* TiTaFe2 in Fm-3m: r2SCAN site moments (Ti) -0.64 μB, site moments (Ta) -0.39 μB, site moments (Fe) 1.40 μB
* B2 NpSe: PBEsol bulk modulus 95 GPa; vs measured: NpSe (Fm-3m): bulk modulus 60 GPa
* Mg3Sb2 in C2/m: r²SCAN+rVV10 energy above hull 33 meV/atom, cohesive energy 2.67 eV/atom, density 3.90 g/cm³, formation energy with spin-orbit coupling -0.459 eV/atom; vs measured: Mg3Sb2 (P-3m1): density 3.99 g/cm³, formation enthalpy -68.1 kcal/mol
* MgCdCr4O8 in F-43m: r²SCAN+U formation energy -2.36 eV/atom
* PtSSe in C2/m, sheet, 3 layers: HSE06+D3 surface electron affinity 4.52 eV
* SrIr2B2 in Fddd: SCAN density of states within about 0.2 eV of the Fermi level 0.168 states/eV per atom
* Y3Al5O12(110)/PbS(110) stack: r²SCAN+rVV10 shortest distance across 2.18 Å
* Mg3Rh2In2 in R-3m: r2SCAN mean Bader charge (Mg) 1.53 e, mean Bader charge (Rh) -2.08 e, mean Bader charge (In) -0.22 e
* Ti-terminated Ti2AlC(0001) (211 MAX type) covered by Cr(110): r²SCAN+rVV10 work of separation 4.32 J/m², work of adhesion (at most twice the metal's surface energy) 4.32 J/m², spacing 2.42 Å
* Co2Pt2CuAl in P4mm: r2SCAN volume 13.0 Å³/atom
* glassy Si0.56Ca0.44O1.17N0.26: r²SCAN+rVV10 (remark: a learned potential made the glass; this method failed its lab check; its conductivities tend to be low) Allen-Feldman thermal conductivity (600 K) 1.00 W/(m K)
* Sr2CoRhSi2 in P-4m2: r²SCAN+rVV10 elastic constant (C11) 134 GPa, elastic constant (C12) 39.0 GPa, elastic constant (C13) 20.4 GPa, elastic constant (C33) 35.5 GPa, elastic constant (C44) 21.6 GPa, elastic constant (C66) 66.5 GPa
* Ag2Hf(PO4)2 in P-3: r2SCAN strongest infrared line 956 cm-1, strongest infrared line's intensity 5170 km/mol, total infrared intensity 10817 km/mol, highest polar longitudinal frequency 1219 cm-1
* Ti3Al in P63/mmc, +3.6% shear strain between [1-100] and [0001]: HSE06 computed band gap 0.00 eV; vs measured: unstrained Ti3Al (P63/mmc): band gap 0 eV (metallic, no gap)
* Sr2NiWO6 in C2/m: r²SCAN+U nearest neighbours (W–O) 1.92 Å, nearest neighbours (Ni–O) 2.06 Å, nearest neighbours (Sr–O) 2.54 Å
* Cu2SnTe3(010)/Ba2Nb5O9(001) stack: r²SCAN+rVV10 work of separation 0.820 J/m², shortest distance across 3.04 Å, contact potential 2.38 eV
* Sc4SiSe3 in I4/mmm: phonons alone in PBEsol, at 300 K mean free path of electrons at 300 K 7.6 nm
* MgLaPd2Ge in I-4m2: rev-vdW-DF2 computed band gap 0.00 eV
* BAsO3 in P-1: r²SCAN+rVV10 hole mass (at 12° from the normal to the ac plane) 1.4 m_e, hole mass (at 15° from the normal to the bc plane) 1.6 m_e, hole mass (at 12° from c) 10 m_e
* NiGeTe4 in P2/m: r²SCAN+rVV10 mean Bader basin volume (Ni) 12.4 Å³, mean Bader basin volume (Ge) 17.0 Å³, mean Bader basin volume (Te) 31.0 Å³
* InZr3N2 in P63/mmc: r2SCAN superconducting gap 1.0 meV, gap spread 63 %, London penetration depth 96 nm, coherence length 36 nm, Sommerfeld coefficient with phonon enhancement 12 mJ/(K² mol of formula units), states of both spins at Fermi level 0.50 per eV per atom
* Ca4SnTe5 in I4/mmm, at 3 GPa: r2SCAN change in volume -6.235 %
* Ba3Al5 in P6_3/mmc, (10-10)-oriented surface, terminated by 2 Al over Al: r2SCAN work function 3.16 eV
* Gd(OH)Se in P2_1/m: r2SCAN field gradient Vzz (Se) 2.66 ×10²¹ V/m², field gradient's asymmetry (Se) 0.60
* ZnAu2O4 in I4_1/amd: HSE06 computed least direct gap 3.13 eV, computed band gap with spin-orbit coupling 2.53 eV, computed least direct gap with spin-orbit coupling 3.13 eV
* huebnerite MnWO4: PBEsol volume 11.2 Å³/atom; vs measured: volume 11.58 Å³/atom (diffraction)
* LuInI6 in C2: r²SCAN+SOC valence spin splitting 5 meV, valence spin splitting coefficient α 0.15 eV Å, conduction spin splitting 59 meV
* Cu4Au4Ge in I4/mmm: r2SCAN elastic constant (C11) 162 GPa, elastic constant (C12) 128 GPa, elastic constant (C13) 132 GPa, elastic constant (C33) 156 GPa, elastic constant (C44) 31.9 GPa, elastic constant (C66) 21.5 GPa
* Na2S4O6·2H2O in C2: r²SCAN+rVV10 formation energy -1.32 eV/atom; vs measured: Na2S4O6(H2O)2 (phase not stated): formation enthalpy -550 kcal/mol (298 K)
* LaBi3Fe4O12 in Pm: r²SCAN+U density 8.11 g/cm³, energy above competing phases 21 meV/atom
* Rh2IrIn3 in Cmmm: r2SCAN states at the Fermi level per eV per atom of its element (Rh 4d) 0.84, states at the Fermi level per eV per atom of its element (Ir 5d) 0.73, states at the Fermi level per eV per atom of its element (In 5s) 0.021, states at the Fermi level per eV per atom of its element (In 5p) 0.20
* Hf4Au4InGa3 in P-43m, at 2 GPa: r2SCAN lowest optical phonon at the zone centre (negative if imaginary) 83.78 cm⁻¹